Calculated properties

| crystal | space group | functional | result | measured |
|---|---|---|---|---|
| SrClF5 | P-1, #2 | PBE0 | calculated direct gap Eg^dir 6.77 eV; calculated Eg (with SOC) 6.73 eV; D_calc 2.92 g/cm3; decomposition energy (negative if stable) 47 meV/atom | - |
| lithium orthotantalate | Pmn2_1, #31 | HSE06 hybrid DFT | calculated direct gap Eg^dir 7.25 eV; calculated Eg (with SOC) 7.01 eV; calculated minimum direct band gap with spin-orbit coupling 7.25 eV | Li3TaO4 (alloy, Fm-3m): smallest direct gap = 4.95 eV (diffuse reflectance), band gap = 4.65 eV |